Simulation summary

Task: estimate the r²SCAN result for ZnMoO4 (P2/c) (remark: without LO-TO splitting).
Answer: highest optical phonon frequency at Γ 879 cm-1
Measurements on it find a highest zone-centre phonon of 878 cm⁻¹ (powder, FT-Raman).

Task: estimate the r²SCAN result for H-lanthanum borate (P2_1/m).
Answer: crystallographic density Dx 5.11 g/cm^3, decomposition energy (negative if stable) 16 meV per atom and cohesive energy (E_coh) 7.06 eV/atom
When LaBO3 (P21/m) is measured, the density is 5.12 g/cm³ (high-temperature monoclinic, X-ray density).

Q: What does GGA-PBE give for CeMg2Ge2 (P-3m1)?
A: The calculated bandgap energy is 0.28 eV.

Q: What does r2SCAN+U give for RbPdCrF6 (P4/nmm)?
A: The E_f is -2.50 eV/atom.

Q: What does GGA-PBE give for Cs4TlIBr4 (C2/m)?
A: The E_f is -1.56 eV/atom.

Q: What does r²SCAN give for olivine-type Mg2SiS4?
A: The calculated bandgap energy is 3.46 eV.

Q: What does SevenNet-l3i5 (machine-learned potential) give for In6AlSb7 (R3)?
A: The polycrystalline shear modulus in the Voigt-Reuss-Hill approximation is 12.75 GPa, the isotropic Young's modulus in the Voigt–Reuss–Hill (VRH) scheme is 34.40 GPa, the elastic stiffness constant C11 is 56.83 GPa, the elastic stiffness constant C12 is 29.63 GPa, the elastic stiffness constant C13 is 27.55 GPa and the elastic stiffness constant C33 is 59.11 GPa.

Q: What does GGA-PBEsol give for Zr2P2S (P-3m1) (remark: doubtful: it relaxed to a cell whose proportions differ from the given one's by over 8%)?
A: The average DOS within approximately ±0.2 eV of the Fermi level is 0.537 states/eV per atom, the elastic stiffness constant C11 is 112.3 GPa, the elastic stiffness constant C12 is 55.36 GPa, the elastic stiffness constant C13 is 73.77 GPa, the elastic stiffness constant C33 is 168.4 GPa and the elastic stiffness constant C44 is -339.8 GPa.